an estimate of Ce³⁺'s light (PBEsol ΔSCF and a learned potential's force constants, scaled to measurement) gives C$_2$CaO$_6$Sr [R$\bar{3}$, no. 148] (remark: in a strongly distorted host) a predicted energy of the 5d–4f luminescence of Ce³⁺ of 3.42 eV.

an estimate of Ce³⁺'s light (r²SCAN+U ΔSCF and a learned potential's force constants, scaled to measurement) predicts that LaMgPS$_6$Si [R3, no. 146] has a predicted energy of the 5d–4f luminescence of Ce³⁺ of 2.29 eV.

an estimate of Ce³⁺'s light (PBEsol ΔSCF and a learned potential's force constants, scaled to measurement) gives CaLi$_2$N$_6$Na$_2$Si$_2$Sr$_2$ [Cm, no. 8] a predicted energy of the 5d–4f luminescence of Ce³⁺ of 1.66 eV.